Simulation summary

Calculations on CeAuAl3 (I4mm) with r2SCAN yield a D(EF) of 0.28 per eV per atom.
Calculations on RuSn2 (I4/mcm) with SevenNet-l3i5 (machine-learned potential) yield a V/N of 20.1 A^3/atom. Experimentally, RuSn2 (I4/mcm) has a volume of 19.37 Å³/atom (diffraction).
Calculations on Zn0.1875Cd0.8125S/In0.1875Al0.8125As on InP(110) with HSE06+SOC (remark: this method failed a lab check: barrier for electrons) yield a conduction-band offset (In0.1875Al0.8125As minus Zn0.1875Cd0.8125S) of 0.841 eV.
With r2SCAN, we obtain for Cd2SbCl (R3m) (on the lattice of Cd2AsCl) (remark: without LO-TO splitting) a highest-frequency Γ mode without LO–TO splitting of 213 cm^-1.
With r2SCAN, we obtain for MnGa4Al (I4/mcm) an EFG tensor eigenvalue Vzz for Mn of -1.42 ×10²¹ V/m², a ηQ(Mn) of 0.00, a magnitude of the Mn quadrupole coupling constant of 11.4 MHz, a highest NQR transition frequency for Mn of 3.41 MHz, an EFG tensor eigenvalue Vzz for Ga of -6.96 ×10²¹ V/m² and a ηQ(Ga) of 0.99.
With r2SCAN, we obtain for Y8P3NSe3 (R-3m) a first-neighbor distance r(Y–N) of 2.54 Å, a first-neighbor distance r(Y–P) of 2.73 Å and a first-neighbor distance r(Y–Se) of 2.89 Å.
Calculations on a (10-10) slab of hcp gadolinium (P63/mmc) (outermost layer Gd, subsurface Gd) with r2SCAN yield an out-of-plane displacement of outer gadolinium atoms (positive away from the slab centre) of -0.13 Å.
Calculations on recoil-free γ-ray resonance absorption by ruthenium-99 in V2NiRu (P4/mmm) with r2SCAN yield an isomer shift at Ru nuclei with respect to a metallic Ru absorber of 0.21 mm/s, a quadrupolar coupling constant at the Ru nucleus of 0.34 mm/s, an EFG tensor eigenvalue Vzz for Ru of 4.36 ×10²¹ V/m² and a ηQ(Ru) of 0.06.
Calculations on Tl2BaNbCl8 (P2/m) with r²SCAN+rVV10 yield an E above hull of 101 meV/atom, a cohesion energy of 3.79 eV atom⁻¹, a theoretical density of 4.21 g/cm3 and an E_form (SOC) of -1.741 eV atom⁻¹.
With r2SCAN, we obtain for Y3Ru2Si4 (C2/m) an optical reflectivity R at 450 nm of 44 %, an optical reflectivity R at 550 nm of 44 %, an optical reflectivity R at 633 nm of 45 % and an optical reflectivity R at 650 nm of 46 %.
Calculations on AgCoTe4 (C2/m) with r²SCAN+rVV10 yield a shear elastic modulus of 27.2 GPa, a Young modulus of 68.9 GPa, a transverse contraction ratio of 0.26, a theoretical density of 7.53 g/cm3, a bulk modulus of 47.7 GPa and an A^U of 0.69.
With PBEsol, we obtain for Cu3BS4 (I-42m) a ρ(300 K) for 8 nm × 8 nm wire of 46.5 micro-ohm cm.
Calculations on hole transport in PdPt3Se8 (R-3m) with r²SCAN+SOC (remark: The undoped crystal's own electrons and holes change the coefficient by 10 μV/K or more up to 10²⁰ per cm³ at 300 K, up to 10²⁰ at 600 K and up to 10²¹ at 900 K, and the second set's often at heavier doping and lower temperature too. Those values, of which some even have their sign reversed, hang on the overlap, and on giving electrons and holes the same relaxation time. r2SCAN can close a real gap. HSE06 gives these bands a gap of 0.06 eV) yield a thermoelectric power (TEP) at 900 K with doping of 1e+18 per cubic centimetre of -35 μV K⁻¹, a thermoelectric power (TEP) at 900 K with doping of 1e+19 per cubic centimetre of -33 μV K⁻¹, a thermoelectric power (TEP) at 900 K with doping of 1e+20 per cubic centimetre of -8 μV K⁻¹ and a thermoelectric power (TEP) at 900 K with doping of 1e+21 per cubic centimetre of 93 μV K⁻¹.
With r²SCAN+U, we obtain for TiV2O4 (Fd-3m) an E above hull of 0.0 meV/atom and a theoretical density of 4.59 g/cm3.
Calculations on SrCa2Cu9 (R-3m) with r2SCAN yield an optical reflectivity R at 450 nm of 54 %, an optical reflectivity R at 550 nm of 59 %, an optical reflectivity R at 633 nm of 69 % and an optical reflectivity R at 650 nm of 72 %.
Calculations on Sr2Ir3PtSi4 (P-4m2) with r2SCAN yield a Fermi-level DOS projected onto Sr 4d orbitals (per eV per Sr atom) of 0.47, a Fermi-level DOS projected onto Ir 5d orbitals (per eV per Ir atom) of 0.56, a Fermi-level DOS projected onto Pt 5d orbitals (per eV per Pt atom) of 0.29 and a Fermi-level DOS projected onto Si 3p orbitals (per eV per Si atom) of 0.46.
With r2SCAN, we obtain for Ca4Ni3Zn (Pmm2) a shear elastic modulus of 21.8 GPa, a Young modulus of 55.8 GPa, a transverse contraction ratio of 0.28, a theoretical density of 3.65 g/cm3, a bulk modulus of 42.5 GPa and an A^U of 0.31.
Calculations on amorphous 48.1Al2O3-19.3SiO2-17.8HfO2-14.8SrO (mol%) with r²SCAN+rVV10 (remark: a learned potential made the glass; this method failed its lab check; its conductivities tend to be low) yield an AF thermal conductivity at 600 K of 1.16 W m⁻¹ K⁻¹.
With r²SCAN+rVV10, we obtain for I-42m Cu2ZnSiTe4(001) on P63/mmc MoTe2(0001) an interfacial work of separation of 0.345 J m-2, a minimum distance across the interface d_min of 2.60 Å and an interfacial dipole of 0.507 eV.
Calculations on a-Ga26Ge25Se49 with r²SCAN+rVV10 (remark: a learned potential made the glass) yield a harmonic specific heat at 500 K of 0.326 J g⁻¹ K⁻¹ and a harmonic specific heat at 600 K of 0.328 J g⁻¹ K⁻¹.
With GAM, we obtain for HfPt2Ni (P4/mmm) a lowest zone-centre optic mode frequency (negative when imaginary) of 121.9 cm^-1.
With HSE06, we obtain for LaOsAl4 (Pmma) (+2.4% equibiaxial strain in (010), other strain components zero) a calculated bandgap of 0.00 eV.
With r²SCAN+SOC, we obtain for I-copper tungsten selenide (remark: The undoped crystal's own electrons and holes change the coefficient by 10 μV/K or more up to 10¹⁸ per cm³ at 900 K, and the second set's often at heavier doping and lower temperature too. Those values hang on the gap, and on giving electrons and holes the same relaxation time. r2SCAN usually makes a gap too narrow. HSE06 gives these bands a gap of 1.89 eV) an a-axis electrical conductivity per relaxation time σ/τ of the undoped material at 900 K of 0.0044 ×10¹⁸ per Ω m s and a conductivity-to-relaxation-time ratio (undoped, c direction, 900 K) of 0.0017 ×10¹⁸ per Ω m s.
With r2SCAN, we obtain for InAl3AsBi3 (R3m) (on the lattice of InAl3AsSb3) an average nearest-neighbour interatomic distance of 2.613 Å and a mean bond length between the Bi site and its 4 nearest neighbours of 2.712 Å.
With r2SCAN, we obtain for MnSb2S4 (Pnma) a net spin moment of 0.00 Bohr magnetons per atom.
Calculations on DyCu4In (F-43m) with r2SCAN yield an average Bader volume per Dy atom of 15.5 Å^3, an average Bader volume per Cu atom of 14.1 Å^3 and an average Bader volume per In atom of 20.1 Å^3.
Calculations on K2PaWO6 (Fm-3m) with r2SCAN yield a highest NQR transition frequency for O of 0.309 MHz.
With r²SCAN+U, we obtain for Mg7NiSi4O16 (P-1) (at 300 K) a lattice thermal conductivity along the a axis of 13 W m⁻¹ K⁻¹, a κL,b of 11 W m⁻¹ K⁻¹ and a c-axis lattice thermal conductivity of 5.8 W m⁻¹ K⁻¹.
Calculations on SrLa4ON4 (I4/m) with r2SCAN yield a V/N of 18.5 A^3/atom.
Calculations on GePdNi2Si2 (P4mm) with SCAN yield a V/N of 13.2 A^3/atom.
Calculations on Mo4Pd7Pt (C2) with rMS-RPBEl (remark: doubtful: it includes the strain energy of another functional's geometry) yield a mixing energy relative to MoPt2 and MoPd2 in the Immm structure of -6.921 meV/atom.
Calculations on In4GaAs2P3 (R3m) with PBEsol yield a lowest zone-centre optic mode frequency (negative when imaginary) of 34.05 cm^-1 and a κL (⊥ c, 300 K) of 17.39 W m⁻¹ K⁻¹.